First-principles data

Formula	Space group	System	Theory	Result	lab value
ZrTiSe4	P2/m	-	r2SCAN+rVV10	elastic stiffness C46 -3.6 GPa	-
MgCdGe2As4	I-4	Sb on Ge's site, site 2d at 0 0.5 0.75, in the growth that favours it most	r2SCAN+rVV10 with HSE06 band edges	formation energy (charge +1, Fermi level at VBM) 0.18 eV; formation energy (charge 0, Fermi level at VBM) 1.28 eV; formation energy (charge -1, Fermi level at VBM) 2.54 eV	-
monazite-type CaSO4	P21/c	electrons	HSE06 with spin–orbit coupling	maximum PF/τ at 300 K with a Seebeck coefficient of at least 100 μV/K in magnitude 2.9 ×10¹⁰ W/(m K² s); maximum PF/τ at 600 K with a Seebeck coefficient of at least 100 μV/K in magnitude 9.8 ×10¹⁰ W/(m K² s)	-
tetragonal WSi2	I4/mmm	-	PET-OMat (a learned potential that was trained on PBE), at its own relaxed structure and not DFT's	volume per atom 13.7 Å3/atom	volume = 13.48 Å³/atom (diffraction)